Calculated properties

B1 LiBr; PET-OMAD-S (machine-learned potential); volume per atom: 19.8 A^3/atom; vs experiment: volume 20.81 Å³/atom (diffraction)
ordered Ta0.5Nb0.5C (P4/mmm); PET-MAD-S 1.6 (machine-learned potential); min. optical phonon freq. at Γ (imag. as negative): 28.82 1/cm